DFT results

Within r²SCAN, TiTaGe2 (R-3m) is found to have a DOS near EF (about ±0.2 eV) of 0.566 states/eV per atom, a ⟨vF⟩ of 4.251 10⁵ m/s, a Voigt–Reuss–Hill shear modulus of 60.07 GPa, a VRH Young's modulus of 157.3 GPa, a C11 of 214.9 GPa and a C12 of 80.46 GPa.
TiNi2Be3 (Pmn21) was studied in r²SCAN, where its E_f equals -0.46 eV per atom.
Within r²SCAN, Na4Ba5W7O28 (P-4) (remark: without LO-TO splitting) is found to have a highest Γ-point phonon frequency of 939 cm-1.
Within r²SCAN, MgAsN (Pnma) is found to have an E_f of -0.50 eV per atom.
Within r2SCAN+rVV10, Y2HfTe5 (C2/m) is found to have a cell volume per atom of 34.2 Å³ per atom.
Within PBEsol with the coupling to phonons, ThTe (thorium monotelluride) (P-6m2) is found to have an electronic heat capacity coefficient γel of 3.62 mJ/(mol K²).
Within r²SCAN, NaPdAg (F-43m) is found to have an E_f of 0.20 eV per atom.
In experiments on CsCl (Pm-3m), the static permittivity is 7.2. Within GGA-PBEsol, rock salt caesium chloride is found to have a total (electronic + ionic) dielectric constant of 6.0.
Within GGA-PBE, LaCeAsTe (P2_1/m) is found to have a total magnetic moment per atom of 0.26 μB/atom.
Experimentally, LaOF (R-3m) has a formation enthalpy of -1211 kJ/mol (powder, 298 K, oxide melt drop solution calorimetry). Within r²SCAN, cubic lanthanum oxide fluoride (F-43m) is found to have an E_f of -4.11 eV per atom.
Within r2SCAN+rVV10, Zn(NO3)2·2H2O (P2_1/c) is found to have a total magnetic moment per atom of 0.00 μB/atom.
Within r2SCAN+rVV10, Ge7Si5 (P31m) is found to have an electron effective mass m* of 0.27 m₀.
Mn2FeMoO6 (P1) was studied in r2SCAN+U, where its calculated Eg (direct) equals 0.95 eV.
ThPtSi (P6_3mc) was studied in r²SCAN, where its calculated energy gap equals 0.00 eV.
MgSb2O6 (P42/mnm) was studied in r²SCAN (remark: without LO-TO splitting), where its highest Γ-point phonon frequency equals 799 cm-1.
CdP2O6 (C2/c) was studied in a hybrid's calculation of manganese's light (HSE06 ΔSCF on r2SCAN+U's structure, scaled to measurement), where its Mn²⁺ emission energy equals 2.25 eV.
GaAl2P3 (I-4m2) was studied in GGA-PBEsol, where its softest optical mode frequency at q = 0 (negative if unstable) equals 107.1 cm-1, its κl,avg (300 K) equals 39.30 W m-1 K-1, its in-plane (⊥ c) lattice thermal conductivity at room temperature equals 43.84 W m-1 K-1 and its average lattice thermal conductivity of the isotopically pure crystal at room temperature equals 40.10 W m-1 K-1.
When TiB2 (P6/mmm) at ambient pressure is measured, the volume is 8.55 Å³/atom (diffraction). hexagonal titanium diboride (under 2.5 GPa) was studied in GGA-PBEsol, where its cell volume per atom equals 8.3 Å³ per atom.
Within r²SCAN, a (100) slab of LiLu2Ir (Fm-3m) is found to have a surface energy γ of 1.24 J m⁻².
SrTi2GeO6 (P4/mmm) (under 6 GPa) was studied in B3LYP, where its calculated energy gap equals 3.77 eV.
BiRhS (Pca21) (temperature: 300) was studied in GGA-PBEsol, where its largest principal value of the PBEsol BTE lattice thermal conductivity tensor at room temperature equals 17.54 W m-1 K-1, its smallest eigenvalue of the κ_lat tensor at room temperature (PBEsol) equals 15.79 W m-1 K-1, its lattice thermal conductivity anisotropy ratio (max/min) at room temperature in PBEsol equals 1.1, its PBEsol-BTE mean phonon thermal conductivity at room temperature neglecting phonon-isotope scattering equals 16.65 W m-1 K-1, its phonon ⟨Γ/ω⟩ at room temperature (PBEsol, BTE) equals 0.5 % and its phonon mean free path at 50% cumulative lattice thermal conductivity at room temperature (BTE, PBEsol) equals 218.2 nm.
Ti4Re2Cu (I4mm) was studied in r²SCAN, where its E_f equals -0.29 eV per atom.
RbLiSiF6 (F-43m) was studied in r²SCAN, where its cell volume per atom equals 13.3 Å³ per atom.
In experiments on GaAs (F-43m), the band gap is 1.43 eV (sphalerite, at Γ). Within WC, zinc blende gallium monoarsenide (F-43m) is found to have a calculated minimum direct band gap of 0.314 eV.